Ba2Ca2As2O [I4/mmm] / r2SCAN+rVV10, harmonic / upper bound over lower bound of the lowest forbidden phonon frequency range (DFT-r2SCAN, 1 if there is none): 1 / zero-point energy EZP from r2SCAN phonons: 29.7 meV atom⁻¹ / entropy of lattice vibrations at 298 K at the r2SCAN level: 252.0 J/(mol K)
Co2BaAsP [I4mm, No. 107] / DFT (r2SCAN) / energy above the convex hull: 49 meV atom⁻¹ / cohesive energy: 4.29 eV per atom / electronic DOS g(EF): 0.50 per eV per atom / γ_band: 5.90 mJ/(mol K²) / theoretical density: 6.40 g cm⁻³
Ag2Pd5V [I4/mmm, No. 139] / DFT (r2SCAN) / energy above the convex hull: 5 meV atom⁻¹ / cohesive energy: 4.04 eV per atom / electronic DOS g(EF): 0.56 per eV per atom / γ_band: 10.56 mJ/(mol K²) / theoretical density: 10.84 g cm⁻³
AuCu14Mn [Amm2, No. 38] / DFT (r2SCAN) / energy above the convex hull: 51 meV atom⁻¹ / cohesive energy: 3.82 eV per atom / electronic DOS g(EF): 0.30 per eV per atom / γ_band: 11.2 mJ/(mol K²) / theoretical density: 9.77 g cm⁻³ / formation enthalpy with spin-orbit coupling: 0.004 eV per atom
Be3Co5GeSi [R3m, No. 160] / r2SCAN, harmonic / upper bound over lower bound of the lowest forbidden phonon frequency range (DFT-r2SCAN, 1 if there is none): 1.18 / zero-point energy EZP from r2SCAN phonons: 59.4 meV atom⁻¹ / entropy of lattice vibrations at 298 K at the r2SCAN level: 186 J/(mol K) / r2SCAN harmonic volumetric specific heat at 298 K: 3.55 MJ/(m³·K)
Ru5Mn2Cr [Cm, No. 8] / DFT (r2SCAN) / energy above the convex hull: 77 meV atom⁻¹ / cohesive energy: 5.18 eV per atom / electronic DOS g(EF): 0.90 per eV per atom / γ_band: 17.04 mJ/(mol K²) / theoretical density: 10.32 g cm⁻³
Pd9PtSb2 [P4/mmm] / DFT (r2SCAN) / energy above the convex hull: 37 meV atom⁻¹ / cohesive energy: 4.24 eV per atom / electronic DOS g(EF): 0.59 per eV per atom / γ_band: 16.7 mJ/(mol K²) / theoretical density: 12.23 g cm⁻³ / formation enthalpy with spin-orbit coupling: -0.267 eV per atom
W76La24 amorphous alloy (at.%) / DFT (r2SCAN) (remark: a learned potential made the glass; the alloy has partly unmixed) / electronic DOS g(EF): 0.86 per eV per atom / Sommerfeld parameter γ without mass enhancement: 2.4 ×10⁻⁴ k_B/K per atom
Ni2LuB2C [I4/mmm, No. 139] / PBEsol with the coupling to phonons / electronic heat capacity coefficient γel: 14.92 mJ/(mol K²); vs experiment: Sommerfeld coefficient = 20.58 mJ/(mol K²) (at low temperatures, by heat capacity in 9 T, on a polycrystal)
CrAl2InS6 [C2/c, No. 15] / DFT (r2SCAN) / isochoric heat capacity CV at T = 50 K: 43 J/(mol K) / isochoric heat capacity CV at T = 100 K: 110 J/(mol K) / isochoric heat capacity CV at T = 200 K: 187 J/(mol K) / isochoric heat capacity CV at T = 298 K: 216 J/(mol K) / isochoric heat capacity CV at T = 600 K: 240 J/(mol K) / isochoric heat capacity CV at T = 1000 K: 246 J/(mol K)
B2 CoZr [Pm-3m, No. 221] / DFT (r2SCAN) / V(300 K): 16.65 A^3/atom / mass density at room temperature: 7.49 g cm⁻³ / B_static: 133 GPa / 0 K bulk modulus: 132 GPa / 300 K bulk modulus: 130 GPa / heat capacity Cp at room temperature: 48.6 J/(mol K); vs experiment: volume = 16.29 Å³/atom (diffraction), density = 7.7 g/cm³, bulk modulus = 140 GPa (polycrystal, 296 K, ultrasonic)
SnBaSi2O6 [Cmcm, No. 63] / DFT (r2SCAN) / S_vib at 50 K: 18 J/(mol K) / S_vib at 100 K: 59 J/(mol K) / S_vib at 200 K: 137 J/(mol K) / S_vib at 298 K: 200 J/(mol K) / S_vib at 600 K: 340 J/(mol K) / S_vib at 1000 K: 458 J/(mol K)
MoGe2 [P6_222, No. 180] / PBEsol+DMFT / Sommerfeld coefficient γ: 1.014 mJ/(mol K²)
SnCdCu2S4 [Pmn2_1, No. 31] / DFT (r2SCAN) / S_vib at 50 K: 38.4 J/(mol K) / S_vib at 100 K: 100.0 J/(mol K) / S_vib at 200 K: 200.0 J/(mol K) / S_vib at 298 K: 270.4 J/(mol K) / S_vib at 600 K: 403.2 J/(mol K) / S_vib at 1000 K: 504.0 J/(mol K)
MnAgS2 [P6_3/mmc, No. 194] / DFT (r2SCAN) / energy above the convex hull: 32 meV atom⁻¹ / cohesive energy: 3.59 eV per atom / electronic DOS g(EF): 0.50 per eV per atom / γ_band: 4.72 mJ/(mol K²) / theoretical density: 4.69 g cm⁻³
SnIrLaH2 [P6_3/mmc, No. 194] / DFT (r2SCAN) / energy above the convex hull: 0.0 meV atom⁻¹ / cohesive energy: 4.52 eV per atom / electronic DOS g(EF): 0.56 per eV per atom / γ_band: 6.55 mJ/(mol K²) / theoretical density: 9.47 g cm⁻³ / formation enthalpy with spin-orbit coupling: -0.721 eV per atom
Ni13Pd3 [P-6m2, No. 187] / PBEsol+DMFT / Sommerfeld coefficient γ: 383.8 mJ/(mol K²)
MoWB2 [I4_1md, No. 109] / DFT (r2SCAN) / energy above the convex hull: 0.0 meV atom⁻¹ / cohesive energy: 6.95 eV per atom / electronic DOS g(EF): 0.30 per eV per atom / γ_band: 2.84 mJ/(mol K²) / theoretical density: 12.13 g cm⁻³ / formation enthalpy with spin-orbit coupling: -0.445 eV per atom
SrZnO [P4/nmm] / PET-MAD, harmonic, at constant volume, on a structure that the potential relaxed and DFT didn't / harmonic heat capacity at 298 K by a learned potential: 69.3 J/(mol K)
CaBa2F8 [C2/m, No. 12] / DFT (r2SCAN) / energy above the convex hull: 77 meV atom⁻¹ / cohesive energy: 4.57 eV per atom / electronic DOS g(EF): 0.12 per eV per atom / γ_band: 3.1 mJ/(mol K²) / theoretical density: 4.29 g cm⁻³
Co2Y5Te [I4/mcm, No. 140] / DFT (r2SCAN) / energy above the convex hull: 55 meV atom⁻¹ / cohesive energy: 4.45 eV per atom / electronic DOS g(EF): 0.59 per eV per atom / γ_band: 11.20 mJ/(mol K²) / theoretical density: 5.79 g cm⁻³ / formation enthalpy with spin-orbit coupling: -0.411 eV per atom
Ce4N2SCl [P2/m, No. 10] / DFT (r2SCAN) / energy above the convex hull: 20 meV atom⁻¹ / cohesive energy: 5.62 eV per atom / electronic DOS g(EF): 0.81 per eV per atom / γ_band: 15.36 mJ/(mol K²) / theoretical density: 6.69 g cm⁻³
GaNi3Sr2Ge4 [P-4m2, No. 115] / DFT (r2SCAN) / energy above the convex hull: 47 meV atom⁻¹ / cohesive energy: 4.07 eV per atom / electronic DOS g(EF): 0.42 per eV per atom / γ_band: 9.9 mJ/(mol K²) / theoretical density: 6.62 g cm⁻³
Au2Se3O10 [Cmc2_1, No. 36] / r2SCAN+rVV10 / S_vib at 50 K: 42 J/(mol K) / S_vib at 100 K: 111 J/(mol K) / S_vib at 200 K: 234 J/(mol K) / S_vib at 298 K: 333 J/(mol K) / S_vib at 600 K: 552 J/(mol K) / S_vib at 1000 K: 730 J/(mol K)